| Crystal | Space group | Case | Method | Remark | Result | measured |
|---|---|---|---|---|---|---|
| SrScAu2Ga2 | P-3m1, trigonal | - | r2SCAN | - | states at Fermi level with spin-orbit coupling 0.43 per eV per atom | - |
| Rb5TcO4F2 | Amm2, orthorhombic | - | r2SCAN | - | hole mass (along a) 14 m_e; hole mass (along b) 43 m_e | - |
| ilmenite CdSnO3 | R-3 | -1.2% biaxial strain in the (10-10) plane | RS-DDH | - | calculated smallest direct gap 3.449 eV | unstrained CdSnO3 (ilmenite, R-3): band gap 3.07 eV |
| AuCu3-type GdSn3 | - | - | r2SCAN | not the ground state | volume 26.0 Å³ per atom | volume 25.46 Å³/atom (diffraction) |
| black phosphorus (P) | - | at 300 kelvin | r2SCAN+rVV10 | - | lattice thermal conductivity 46 W/(m K); isotopically pure lattice thermal conductivity 46 W/(m K); lattice thermal conductivity in 100 nm grains 23 W/(m K); lattice thermal diffusivity 27 mm²/s; isochoric heat capacity 1.75 MJ/(m³ K); heat capacity weighted anharmonic linewidth percent of frequency 0.34 | thermal conductivity 12 W/(m K) (black, polycrystal, 300 K) |
| Ba6Y2Ga4O15 | P2/c, monoclinic | - | r2SCAN | - | bulk modulus 99 GPa | - |
| Te2O5 | P21 | at 600 K | r2SCAN | - | median free path (heat carriers) 18 nm; median speed (heat carriers) 2.3 km/s; median lifetime (heat carriers) 7.8 ps | - |
| Ca8NiZn2 | C2/m | - | r2SCAN | - | elastic constant (C44) 13.7 GPa; elastic constant (C55) 10.1 GPa; elastic constant (C66) 20.1 GPa; elastic constant (C15) 3.8 GPa; elastic constant (C25) -2.6 GPa; elastic constant (C35) 2.0 GPa | - |
| CsInTe2 | C2/c | - | revPBE+D3 | it relaxed far from the starting structure | energy of formation -0.65 eV per atom | - |
| Sc4NiAu2Zn | R-3m, rhombohedral | - | r2SCAN | - | bulk modulus 107 GPa | - |
| V2AuAl | I4/mmm, tetragonal | - | r2SCAN | The state that began with all its spins parallel has lost its moments, and lies 153 meV per spin above this order in r2SCAN, which is far less than parallel spins do in the model. So its spins don't follow the model, and none of these values can be relied on | Neel temperature 892 K; mean field temperature 1430 K; Curie Weiss temperature -1720 K; magnon bandwidth 488 meV; fastest magnon speed 140 km/s | - |
| InGaAs (In fraction 0.625)–In0.625Al0.125Ga0.25As heterointerface grown on InAs0.5P0.5(001) | - | - | HSE06 with spin–orbit coupling | - | electron barrier from the first layer into the second 0.133 eV; hole barrier from the first layer into the second 0.064 eV; calculated first layer's gap 0.412 eV; calculated second layer's gap 0.609 eV | - |
| LiGaAl2SnAs4 | R3m, rhombohedral | - | HSE06 | - | calculated band gap 1.49 eV | - |
| (001)-oriented AgCuCdSiSe4 surface | I-4, tetragonal | terminated by Ag (out of AgCu) over 2 Se, from the bulk band edges | r2SCAN | - | surface ionization energy 4.82 eV | - |
| Be4HgTe5 | I-4m2, tetragonal | - | PBEsol | - | hole mass (harmonic mean over directions) 0.296 m_e; shear modulus (Hill average) 31.67 GPa; Young's modulus (Hill average) 79.97 GPa; elastic constant C11 102.6 GPa; elastic constant C12 22.20 GPa | - |
| HoRhGe2 | Immm, orthorhombic | - | r2SCAN | - | width of the hyperbolic range of photon energy 0.00 eV; chroma C* 0.0; lightness L* 74; redness a* 0.00; yellowness b* 0.0; least plasma energy over polarisations 1.97 eV | - |